Calculated properties

formula, theory, effective isotropic shear modulus μ [GPa], orientation-averaged Young's modulus [GPa], ν_iso, single-crystal elastic constant C11 [GPa], single-crystal elastic constant C12 [GPa], single-crystal elastic constant C13 [GPa], experiment
rock salt VN, HSE06, 197, 474, 0.205, 645, 79.9, 79.9, "shear modulus = 159 GPa (isotropic average), Young's modulus = 380 GPa (cubic, 298 K); VN (Fm-3m): Poisson's ratio = 0.256 (film, VRH average of measured elastic constants); VN (cubic, Fm-3m): C11 = 530 GPa (epitaxial single-crystal film on MgO(001), 1.2 um thick, SAW velocity directional variation), C12 = 121 GPa (epitaxial single-crystal film on MgO(001), 1.2 um thick, SAW velocity directional variation)"